Calculated properties

Crystal, Space group, Case, Method, Result, expt.
KTlTeSe4, #8, -, r2SCAN+rVV10, field gradient Vzz (K) -0.85 ×10²¹ V/m²; field gradient's asymmetry (K) 0.46; quadrupole coupling size (K) 1.24 MHz; highest NQR line (K) 0.640 MHz; field gradient Vzz (Tl) -6.96 ×10²¹ V/m²; field gradient's asymmetry (Tl) 0.24, -
Sc5ZnAl4, #123, -, r²SCAN, resistivity times mean free path along worst axis 50.0 ×10⁻¹⁶ Ω m², -
K2AgFeF6, #148, -, r2SCAN+U shifted to the HSE06 gap, refractive index at long wavelengths 1.55; electronic permittivity 2.41; refractive index at 589 nm 1.58; birefringence at long wavelengths 0.007; birefringence at 589 nm 0.008; Abbe number 27, -
Zr2CuAu3Al2, #156, -, r²SCAN, states at Fermi level with spin-orbit coupling 0.50 per eV per atom, -
BaPtGaO, #129, -, r²SCAN, formation energy -1.71 eV/atom, -
Er5Ni2Te2, Cmcm, -, r²SCAN, plasma frequency 1.67 eV; rms Fermi velocity 1.85 ×10⁵ m/s; resistivity times mean free path 36.4 ×10⁻¹⁶ Ω m²; lowest plasma frequency 1.37 eV; highest plasma frequency 2.03 eV; resistivity times mean free path along best axis 26.0 ×10⁻¹⁶ Ω m², -
AgHI2, #49, -, HSE, calculated band gap 3.62 eV, -
La2PSe, #166, -, GGA-PBEsol, elastic Debye temperature 294.7 K, -
Pd5CdP, P4/mmm, "(100) surface, ending in Pd2Cd over Pd3P", r²SCAN, work function 4.40 eV, -
K2PbTeO6, R3, -, r2SCAN shifted to the HSE06 gap, onset of direct absorption at 1 per μm 3.80 eV; calculated onset above band gap 0.69 eV; onset of direct absorption at 10 per μm 4.11 eV; direct absorption at 589 nm 0.00 per μm; efficiency of an ideal solar cell 0.5 μm thick by direct absorption 1.1 %, -
C12H10Cl2HgN2O4, #2, at 2 GPa, r2SCAN+D3(BJ)-ATM, volume 10.1 Å³/atom, "C12H10Cl2HgN2O4 (P-1) at ambient pressure: volume = 11.63 Å³/atom (298 K, diffraction)"
YOF(0001) on top of TlInS2(0001), -, -, r2SCAN+rVV10, work of separation 0.21 J/m²; shortest distance across 3.20 Å; interface dipole -0.15 eV, -